{"formula": "triclinic aluminum selenide AlSe2", "sg": "P-1", "xc": "DFT (LDA)", "computed bandgap energy [eV]": 0.64}
{"formula": "orthorhombic intermetallic CrZn5", "sg": "Cmmm", "xc": "DFT-r2SCAN", "highest spin moment in any atom-centred sphere [μB]": 3.37}
{"formula": "orthorhombic BaCuCmS3", "sg": "Cmcm", "xc": "DFT-r2SCAN", "net magnetic moment [μB per formula unit]": 0.00}
{"formula": "Ag2BeSnS4", "sg": "I-4", "xc": "r2SCAN + spin-orbit coupling", "intrinsic Saa(900 K) [uV/K]": -549, "undoped c-axis Seebeck coefficient at 900 K [uV/K]": -639}
{"formula": "tetragonal rubidium gadolinium telluride RbGdTe4", "sg": "P4/nbm", "xc": "r2SCAN+rVV10", "bulk modulus B0 [GPa]": 30}
{"formula": "half-Heusler MnCuSb", "xc": "DFT-r2SCAN", "bulk modulus B0 [GPa]": 84, "observed": "bulk modulus 58.2 GPa (powder, synchrotron XRD in a diamond anvil cell)"}
{"formula": "monoclinic intermetallic V2Rh3Pt4", "sg": "C2/m", "xc": "r2SCAN + spin-orbit coupling", "net spin magnetization [T]": 0.07}
{"formula": "LaZrCo2SiGe", "sg": "P2/c", "case": "2 + 2 superlattice", "xc": "MACE-MPA-0 (machine-learned potential)", "bulk modulus B0 [GPa]": 110}